DFT results

GW (G₀W₀@PBEsol) gives ordered Ba0.25Sr0.75S [P4/mmm] a computed direct band gap of 3.678 eV.
HSE06 gives SrIrCuZn [R3m] (-0.5% uniaxial strain along [1-100]) a lowest optical phonon frequency at Γ (imaginary shown as negative) of 65.80 cm-1.
r2SCAN shifted to the HSE06 gap predicts that NaLi3FeH6 [R-3m] has a n_⊥c (λ = 589 nm) of 1.82 and a refractive index for 589 nm light polarised parallel to the c-axis of 1.81.
r2SCAN predicts that ScNiB3 [P-6m2] has an E_form of -0.53 eV/atom.
phonons alone in PBEsol, at 300 K gives ZnIn5S8 [F-43m] an electron mean free path at room temperature of 5.6 nm.
PBEsol gives PbSnO3 [R-3] a lowest optical phonon frequency at Γ (imaginary shown as negative) of 84.49 cm-1, a Tr(κ_L)/3 at room temperature of 6.861 W/(m·K), a phonon thermal conductivity perpendicular to the c-axis at room temperature of 9.714 W/(m·K) and a mean κ_lat of the monoisotopic crystal at room temperature of 6.901 W/(m·K).
r2SCAN predicts that CrAuSe4 [P2/m] has a largest local spin magnetic moment μ_spin of 2.991 μB.
SG4 predicts that Mg2PtO4 [Cmmm] (remark: doubtful) has a CBM effective mass of 0.77 m0.
PBEsol gives GaAl5Sb6 [P-4m2] a computed direct band gap of 0.911 eV.
r2SCAN predicts that Mn3NiRh12 [P4/mmm] has an on-site magnetic moment m_Ni of -0.97 μB.
r2SCAN predicts that SmTbO2Te [I4mm] has an E_form of -3.25 eV/atom.
r2SCAN+U gives Li2NiGe3O8 [P4332] a volume of 9.8 Å³/atom. Experiment gives Li2NiGe3O8 (P4332) a volume of 9.84 Å³/atom (diffraction).